DFT results

hafnium silicate (HfSiO4) (I4_1/amd), +1% biaxial strain in the (001) plane
functional: DFT-PBEsol
wavenumber of the lowest-lying optical phonon at the Brillouin zone centre (negative if imaginary): 146.0 cm⁻¹
average high-frequency dielectric constant: 3.989
directionally averaged long-wavelength refractive index: 1.997
n_e − n_o: 0.065
observed: unstrained HfSiO4 (phase not stated): electronic permittivity = 3.8

lead sulfide (PbS) (P4/nmm)
functional: rVV10
wavenumber of the lowest-lying optical phonon at the Brillouin zone centre (negative if imaginary): 54.80 cm⁻¹

PbAg2SrCl6 (R-3), +1.5% uniaxial strain along [1-100]
functional: DFT (LDA)
wavenumber of the lowest-lying optical phonon at the Brillouin zone centre (negative if imaginary): 23.95 cm⁻¹

TlIrZrMg (F-43m)
functional: DFT-PBEsol
wavenumber of the lowest-lying optical phonon at the Brillouin zone centre (negative if imaginary): 117.6 cm⁻¹
n_e − n_o: 0.000

Zn4OTe3 (P-43m), +1.5% biaxial strain in the (001) plane
functional: DFT-PBEsol
wavenumber of the lowest-lying optical phonon at the Brillouin zone centre (negative if imaginary): 55.68 cm⁻¹

MgSe2 (R-3m)
functional: PET-OMat-S (machine-learned potential)
wavenumber of the lowest-lying optical phonon at the Brillouin zone centre (negative if imaginary): 86.61 cm⁻¹

Co2RuFeZr2Sc2 (I4mm)
functional: DFT (r2SCAN)
wavenumber of the lowest-lying optical phonon at the Brillouin zone centre (negative if imaginary): 122.6 cm⁻¹

NaRhF6 (R-3), -2.4% biaxial strain in the (0001) plane, other dimensions held
functional: DFT-PBEsol
wavenumber of the lowest-lying optical phonon at the Brillouin zone centre (negative if imaginary): 70.71 cm⁻¹

Hg2Zn2SSe3 (P3m1)
functional: LDA+SOC
wavenumber of the lowest-lying optical phonon at the Brillouin zone centre (negative if imaginary): 24.52 cm⁻¹

Sn2Si3 (Imm2), at 3 GPa
functional: DFT-PBEsol
wavenumber of the lowest-lying optical phonon at the Brillouin zone centre (negative if imaginary): 31.32 cm⁻¹

Mn3FeAl4 (P4/mmm)
functional: DFT-PBEsol
wavenumber of the lowest-lying optical phonon at the Brillouin zone centre (negative if imaginary): 129.0 cm⁻¹

D019 SnFe3 (P6_3/mmc), +1% uniaxial strain along [1-100], other dimensions held
functional: DFT (r2SCAN)
wavenumber of the lowest-lying optical phonon at the Brillouin zone centre (negative if imaginary): 99.86 cm⁻¹

Pt2Mo-type Ni2Mo, -1.5% biaxial strain in the (001) plane
functional: hybrid DFT (HSE06)
wavenumber of the lowest-lying optical phonon at the Brillouin zone centre (negative if imaginary): 167.1 cm⁻¹

GaKSe2 (I4/mcm), on the lattice of KGaPo2
functional: DFT (r2SCAN)
wavenumber of the lowest-lying optical phonon at the Brillouin zone centre (negative if imaginary): -45.68 cm⁻¹

YInO3 (Pnma), +2.25% shear strain between [001] and [010]
functional: DFT (r2SCAN)
wavenumber of the lowest-lying optical phonon at the Brillouin zone centre (negative if imaginary): 50.27 cm⁻¹
average high-frequency dielectric constant: 4.223
directionally averaged long-wavelength refractive index: 2.055

Zn3BeSe2Te2 (Pmm2)
functional: DFT-PBEsol
wavenumber of the lowest-lying optical phonon at the Brillouin zone centre (negative if imaginary): 48.03 cm⁻¹
average high-frequency dielectric constant: 7.949
directionally averaged long-wavelength refractive index: 2.820

Ga2Cu2S3Se (Cm)
functional: r²SCAN+rVV10
wavenumber of the lowest-lying optical phonon at the Brillouin zone centre (negative if imaginary): -35.86 cm⁻¹

NbTiHfN3 (I4mm)
functional: SevenNet-0 (machine-learned potential)
wavenumber of the lowest-lying optical phonon at the Brillouin zone centre (negative if imaginary): 85.35 cm⁻¹

IrV2C (R3m), +1% uniaxial strain along [11-20], other dimensions held
functional: PET-OMat-S (machine-learned potential)
wavenumber of the lowest-lying optical phonon at the Brillouin zone centre (negative if imaginary): 118.5 cm⁻¹

HgLiCsF6 (P312)
functional: hybrid DFT (HSE06)
wavenumber of the lowest-lying optical phonon at the Brillouin zone centre (negative if imaginary): -726.8 cm⁻¹

Cu8Ru (I4/mmm), at 3 GPa
functional: DFT-PBEsol
wavenumber of the lowest-lying optical phonon at the Brillouin zone centre (negative if imaginary): 147.9 cm⁻¹

α-cristobalite germanium dioxide (P4_12_12)
functional: r²SCAN+D3(BJ)-ATM
wavenumber of the lowest-lying optical phonon at the Brillouin zone centre (negative if imaginary): 73.67 cm⁻¹
average high-frequency dielectric constant: 2.828
directionally averaged long-wavelength refractive index: 1.682
n_e − n_o: -0.006
observed: GeO2 (P42/mnm): electronic permittivity = 4.1 (in the basal plane); GeO2 (amorphous): refractive index = 1.61 (at 587.1 nm); GeO2 (hexagonal, P3121): size of the birefringence = 0.04

AlMn2 (I4/mmm)
functional: optPBE-vdW
wavenumber of the lowest-lying optical phonon at the Brillouin zone centre (negative if imaginary): 294.9 cm⁻¹

B1 indium arsenide, -3% uniaxial strain along [110]
functional: DFT-PBEsol
wavenumber of the lowest-lying optical phonon at the Brillouin zone centre (negative if imaginary): 119.6 cm⁻¹